First-principles data

With r²SCAN, we obtain for SrMgCu in C2/m an elastic shear modulus of 12.0 GPa, an E of 31.7 GPa, a Poisson ratio of 0.32, a crystal density of 3.58 g/cc, a bulk modulus under hydrostatic loading of 29.8 GPa and a universal elastic anisotropy (AU) of 4.2.

With r2SCAN+rVV10, we obtain for As5La8Si in I-4, tetragonal an elastic shear modulus of 32.8 GPa, an E of 84.4 GPa, a Poisson ratio of 0.29, a crystal density of 6.46 g/cc, a bulk modulus under hydrostatic loading of 65.9 GPa and a universal elastic anisotropy (AU) of 0.19.

Calculations on Ca4InSi3 in Pmm2, orthorhombic with r²SCAN yield an elastic shear modulus of 37.9 GPa, an E of 90.7 GPa, a Poisson ratio of 0.20, a crystal density of 2.91 g/cc, a bulk modulus under hydrostatic loading of 50.0 GPa and a universal elastic anisotropy (AU) of 0.09.

Calculations on Ag3Al4GaLa2 in P-4m2, tetragonal with r²SCAN yield an elastic shear modulus of 40.9 GPa, an E of 105 GPa, a Poisson ratio of 0.29, a crystal density of 6.13 g/cc, a bulk modulus under hydrostatic loading of 82.2 GPa and a universal elastic anisotropy (AU) of 0.40.

Calculations on CuMg5Rh4 in P4/mmm, tetragonal with r²SCAN yield an elastic shear modulus of 60.5 GPa, an E of 154 GPa, a Poisson ratio of 0.28, a crystal density of 6.69 g/cc, a bulk modulus under hydrostatic loading of 115 GPa and a universal elastic anisotropy (AU) of 0.36.

With r²SCAN, we obtain for MnNi5 in Cmmm an elastic shear modulus of 100 GPa and an E of 257 GPa.

Calculations on AlFeNbNi in F-43m, cubic with r²SCAN yield an elastic shear modulus of 96.2 GPa, an E of 247 GPa, a Poisson ratio of 0.28, a crystal density of 7.35 g/cc, a bulk modulus under hydrostatic loading of 190 GPa and a universal elastic anisotropy (AU) of 0.33.

With r²SCAN, we obtain for BGdNi4 in P6/mmm, hexagonal an elastic shear modulus of 82 GPa and an E of 212 GPa.

Calculations on Ag4Zn4Ga in I4/mmm with r²SCAN yield an elastic shear modulus of 23.6 GPa, an E of 65.4 GPa, a Poisson ratio of 0.39, a crystal density of 8.97 g/cc, a bulk modulus under hydrostatic loading of 96.8 GPa and a universal elastic anisotropy (AU) of 3.3.

Calculations on CsCl-type AlY with r²SCAN yield an elastic shear modulus of 38 GPa and an E of 96 GPa.

Calculations on TiMnCo2Ir2Al2 in P-4m2 with r²SCAN yield an elastic shear modulus of 107 GPa, an E of 274 GPa, a Poisson ratio of 0.28, a crystal density of 10.5 g/cc, a bulk modulus under hydrostatic loading of 207 GPa and a universal elastic anisotropy (AU) of 0.68.

Calculations on CuWMoO7 in C2 with r²SCAN yield an elastic shear modulus of 45 GPa and an E of 117 GPa.

Calculations on BiLiRhSc in F-43m, cubic with r²SCAN yield an elastic shear modulus of 44 GPa and an E of 115 GPa.

With r²SCAN, we obtain for Co3La2RuSi4 in P-4m2, tetragonal an elastic shear modulus of 77.1 GPa, an E of 189 GPa, a Poisson ratio of 0.23, a crystal density of 6.67 g/cc, a bulk modulus under hydrostatic loading of 112 GPa and a universal elastic anisotropy (AU) of 0.53.

Calculations on Cd2F6Hg in P-3m1, trigonal with r2SCAN+rVV10 yield an elastic shear modulus of 30 GPa and an E of 83 GPa.

Calculations on CuGeSe3 in C2/m, monoclinic with r2SCAN+rVV10 yield an elastic shear modulus of 19.2 GPa, an E of 48.6 GPa, a Poisson ratio of 0.27, a crystal density of 5.40 g/cc, a bulk modulus under hydrostatic loading of 30.6 GPa and a universal elastic anisotropy (AU) of 1.8.

Calculations on Au3Ba8N in C222, orthorhombic with r²SCAN yield an elastic shear modulus of 7.4 GPa, an E of 19.1 GPa, a Poisson ratio of 0.28, a crystal density of 5.14 g/cc, a bulk modulus under hydrostatic loading of 14.1 GPa and a universal elastic anisotropy (AU) of 0.38.

Calculations on CSnTi3 in Cmcm, orthorhombic with r²SCAN yield an elastic shear modulus of 86 GPa and an E of 215 GPa.

With r2SCAN+rVV10, we obtain for F10Hf2K4O2 in Pnnm, orthorhombic an elastic shear modulus of 23 GPa and an E of 60 GPa.

Calculations on Al3Hf2Zr2 in P6/mmm, hexagonal with r²SCAN yield an elastic shear modulus of 96.1 GPa, an E of 227 GPa, a Poisson ratio of 0.18, a crystal density of 7.61 g/cc, a bulk modulus under hydrostatic loading of 119 GPa and a universal elastic anisotropy (AU) of 0.06.

Calculations on Cr2ZrS4 in C2/m with r²SCAN yield an elastic shear modulus of 45.4 GPa, an E of 113 GPa, a Poisson ratio of 0.25, a crystal density of 4.13 g/cc, a bulk modulus under hydrostatic loading of 74.7 GPa and a universal elastic anisotropy (AU) of 0.29.

With r²SCAN, we obtain for BaO4W-II an elastic shear modulus of 33 GPa and an E of 84 GPa.

With r²SCAN, we obtain for Ni2Pd19Sr9 in R-3m, rhombohedral an elastic shear modulus of 37 GPa and an E of 98 GPa.

Calculations on AuGe2LaPd in P4/nmm, tetragonal with r²SCAN yield an elastic shear modulus of 42.1 GPa, an E of 112 GPa, a Poisson ratio of 0.33, a crystal density of 9.69 g/cc, a bulk modulus under hydrostatic loading of 111 GPa and a universal elastic anisotropy (AU) of 0.38.

With r2SCAN+rVV10, we obtain for BCsLi2S3 in Pnma, orthorhombic an elastic shear modulus of 13 GPa and an E of 33 GPa.

Calculations on BaIn2Mg in R-3m, rhombohedral with r²SCAN yield an elastic shear modulus of 21.0 GPa, an E of 51.9 GPa, a Poisson ratio of 0.23, a crystal density of 4.94 g/cc, a bulk modulus under hydrostatic loading of 32.0 GPa and a universal elastic anisotropy (AU) of 0.75.

With r²SCAN, we obtain for PtRh2Zn3Zr3 in P-62m, hexagonal an elastic shear modulus of 42.3 GPa, an E of 116 GPa, a Poisson ratio of 0.38, a crystal density of 9.47 g/cc, a bulk modulus under hydrostatic loading of 154 GPa and a universal elastic anisotropy (AU) of 0.50.

With r2SCAN+U, we obtain for CoCO3 in R-3c an elastic shear modulus of 61 GPa and an E of 160 GPa.

With r²SCAN, we obtain for B4Mn3 in Immm, orthorhombic an elastic shear modulus of 183 GPa, an E of 439 GPa, a Poisson ratio of 0.20, a crystal density of 6.07 g/cc, a bulk modulus under hydrostatic loading of 241 GPa and a universal elastic anisotropy (AU) of 0.13. In experiments on it, the density is 6.12 g/cm³.

With r2SCAN+rVV10, we obtain for Mn2Zr3Se8 in C2/m an elastic shear modulus of 24.8 GPa, an E of 62.5 GPa, a Poisson ratio of 0.26, a crystal density of 5.34 g/cc, a bulk modulus under hydrostatic loading of 43.1 GPa and a universal elastic anisotropy (AU) of 0.19.

Calculations on Li2NpN2 in P-3m1 with r²SCAN yield an elastic shear modulus of 77.7 GPa, an E of 192 GPa, a Poisson ratio of 0.24, a crystal density of 7.93 g/cc, a bulk modulus under hydrostatic loading of 121 GPa and a universal elastic anisotropy (AU) of 0.45.

Calculations on gamma-Ca2O4Si with r²SCAN yield an elastic shear modulus of 52.9 GPa, an E of 135 GPa, a Poisson ratio of 0.27, a crystal density of 2.98 g/cc, a bulk modulus under hydrostatic loading of 97.4 GPa and a universal elastic anisotropy (AU) of 0.26. In experiments on it, the density is 2.97 g/cm³ (γ, 298 K). In experiments on Ca2O4Si (P21/c), the bulk modulus is 103 GPa (powder). In experiments on Ca2O4Si (phase not stated), the Young's modulus is 140 GPa.